- In<sub>3</sub>AlSb<sub>2</sub>Te<sub>6</sub> in C2/m: SevenNet-0 (machine-learned potential) transverse elastic wave velocity in the polycrystal 1.560 km s⁻¹, Debye temperature (elastic) 162.6 K
- Mg<sub>2</sub>SeS<sub>3</sub> in Pm: PET-MAD-S 1.6 (machine-learned potential) transverse elastic wave velocity in the polycrystal 2.633 km s⁻¹, Debye temperature (elastic) 316.9 K
- Mn<sub>2</sub>FePt<sub>2</sub>CoAl<sub>2</sub> in P-4m2: DFT-PBEsol transverse elastic wave velocity in the polycrystal 2.655 km s⁻¹, Debye temperature (elastic) 379.3 K
- HfNbTa<sub>2</sub>Ge<sub>2</sub> in Cmcm: DFT-PBEsol transverse elastic wave velocity in the polycrystal 2.274 km s⁻¹, Debye temperature (elastic) 293.3 K
- Li<sub>2</sub>GeSeTe in P2<sub>1</sub>/m: DFT-PBEsol transverse elastic wave velocity in the polycrystal 1.752 km s⁻¹, Debye temperature (elastic) 206.0 K
- In<sub>2</sub>AsP in Imm2: PET-OMAD-S (machine-learned potential) transverse elastic wave velocity in the polycrystal 2.187 km s⁻¹, Debye temperature (elastic) 261.8 K
- Cu<sub>2</sub>MgSiSe<sub>2</sub>Te<sub>2</sub> in C2: DFT-PBEsol transverse elastic wave velocity in the polycrystal 2.093 km s⁻¹, Debye temperature (elastic) 241.6 K
- copper indium selenide (CuInSe<sub>2</sub>) in C2/m: PET-OMat-S (machine-learned potential) transverse elastic wave velocity in the polycrystal 1.737 km s⁻¹, Debye temperature (elastic) 209.2 K [lab value: CuInSe2 (I-42d): transverse speed of sound 1.982 km/s (polycrystal, 295 K, ultrasonic pulse-echo); CuInSe2 (chalcopyrite, I-42d): Debye temperature 222 K (calorimetric, 0 K value, low-temperature specific heat)]